Computed values

## TlAgV2O6 [C2/c]
r2SCAN results
occupation n_6s per Tl atom: 1.9
thallium 6s band centre (filled states only, valence band top at zero): -2.82 eV
occupation n_6p per Tl atom: 0.5
thallium 6p band centre (filled states only, valence band top at zero): -3.64 eV
occupation n_4d per Ag atom: 9.8
silver 4d band centre (filled states only, valence band top at zero): -1.20 eV

## melt-quenched amorphous 93.6SiO2–6.4La2O3 (mol%)
r²SCAN+rVV10 results
remark: a learned potential made the glass
mass density (ρ): 2.807 g/cm³
Young's modulus: 66.198 GPa
mean number of nearest neighbours around a cation: 4.216
avg. bond length: 1.760 angstrom
formation energy E_f: -3.064 eV per atom

## trigonal MgNi2F6 [P-31m]
r²SCAN+U results
remark: without scattering by spins
lattice thermal conductivity along the a axis at 300 K from the Boltzmann transport equation with r2SCAN+U: 11.92 W/m-K
r2SCAN+U phonon thermal conductivity in the b direction at 300 K from the Boltzmann transport equation: 11.92 W/m-K
κ_ph ∥ c (300 K, BTE, r2SCAN with Hubbard U): 9.64 W/m-K
largest principal value of the r2SCAN+U BTE lattice thermal conductivity tensor at 300 K: 11.92 W/m-K
r2SCAN+U BTE mean phonon thermal conductivity at 300 K neglecting phonon-isotope scattering: 11.33 W/m-K

## RbKAgSb [P21/m]
r²SCAN+rVV10 results
magnitude of the Sb quadrupole coupling constant: 122 MHz
highest nuclear quadrupole resonance frequency of antimony: 33.6 MHz

## hexagonal Y3NiCu2Al3 [P-62m], (10-10) facet, 12.0 Å thick film
r2SCAN results
specific surface energy: 1.49 J m-2

## rock salt CsH [Fm-3m]
r²SCAN+rVV10 results
avg. on-site spring constant k of Cs: 20 N/m
avg. on-site spring constant k of H: 18 N/m

## MnZrSe3 [P21/m], at 600 K
r²SCAN+rVV10 results
median velocity of phonons carrying heat along the best-conducting direction: 1.4 km/s
median lifetime of heat-carrying phonons along the direction of highest thermal conductivity: 1.7 ps

## tetragonal Al3Zr [P4/mmm]
LDA results
E_form: -0.18 eV per atom
observed: Al3Zr (I4/mmm): formation enthalpy -196 kJ/mol (Knudsen effusion)